When Pt$_6$NiFe$_5$ (No. 65) is calculated with DFT-r2SCAN, the V/N is 14 Å^3/atom. When RuSrO$_3$ (No. 140) (-1% biaxial strain in the (110) plane) is calculated with DFT-r2SCAN, the V/N is 12 Å^3/atom. In experiments on unstrained RuSrO3 (Pnma), the volume is 12.08 Å³/atom (diffraction). When Zn$_3$Pb$_2$S$_2$Se$_3$ (No. 44) is calculated with DFT-r2SCAN, the V/N is 27 Å^3/atom. When Bi2Ru2O7 (Fd-3m) is calculated with DFT-r2SCAN, the V/N is 13 Å^3/atom.